Simulation summary

Within r2SCAN+rVV10, a (221)-oriented surface of cubic Cd1 O1 Y3 [Pm-3m] is found to have a work function of 3.43 eV.
rhombohedral Ca2 Mg9 Y1 [R-3m] was studied in r2SCAN, where its nearest neighbours (Mg–Mg) equals 3.00 Å, its nearest neighbours (Ca–Mg) equals 3.52 Å and its nearest neighbours (Y–Mg) equals 3.53 Å.
Within r2SCAN, monoclinic Bi1 Gd1 O3 [Cm] is found to have a field gradient Vzz (Gd) of 17.5 ×10²¹ V/m², a field gradient's asymmetry (Gd) of 0.53, a quadrupole coupling size (Gd) of 537 MHz and a highest NQR line (Gd) of 281 MHz.
Within r2SCAN+rVV10, rhombohedral K1 La1 Po2 [R-3m] is found to have a mean Bader basin volume (K) of 23.0 Å³, a mean Bader basin volume (La) of 24.8 Å³ and a mean Bader basin volume (Po) of 57.5 Å³.
Within r2SCAN, monoclinic Ni2 Pd2 Sb4 Zr3 [Pm] is found to have a mean Bader charge (Zr) of 1.54 e, a mean Bader charge (Ni) of -0.44 e, a mean Bader charge (Pd) of -0.69 e and a mean Bader charge (Sb) of -0.59 e.
Within r2SCAN, a (11-1)-oriented surface of monoclinic Al1 Ga1 Si2 Tc2 [C2] (remark: may be polar) is found to have a surface energy of 2.12 J/m².
cubic Ce1 Rh3 [Pm-3m] was studied in PBE+D3, where its formation energy equals -0.61 eV per atom.
Within r2SCAN+rVV10 with HSE06 band edges, the Ba4As2O (001) [I4/mmm]/CsCuO (100) [Cmcm] interface is found to have a valence offset (film less substrate) of 1.31 eV and a conduction offset (film less substrate) of 0.256 eV.
orthorhombic Sr2SnO4 (strontium orthostannate) [Pbam] was studied in r2SCAN, where its shear modulus equals 57.4 GPa, its Young's modulus equals 148 GPa, its Poisson ratio equals 0.29, its density equals 5.73 g/cm³, its hydrostatic bulk modulus equals 116 GPa and its universal anisotropy index equals 0.33. When Sr2SnO4 (I4/mmm) is measured, the bulk modulus is 122 GPa (powder, synchrotron XRD in a diamond anvil cell).
Within LDA, orthorhombic Al2 B2 Ga1 Sb5 [Imm2] is found to have a volume of 23.5 Å³ per atom.
Within r2SCAN, Y2Fe3Al9 [Cmcm] is found to have a formation energy of -0.37 eV per atom.
Within HSE06 + spin-orbit coupling, electrons in CuIn2PS2 [I-4m2] is found to have a Seebeck coefficient at 900 K (doping 1e+18 per cm³) of -379 μV/K, a Seebeck coefficient at 900 K (doping 1e+19 per cm³) of -196 μV/K and a Seebeck coefficient at 900 K (doping 1e+20 per cm³) of -71 μV/K.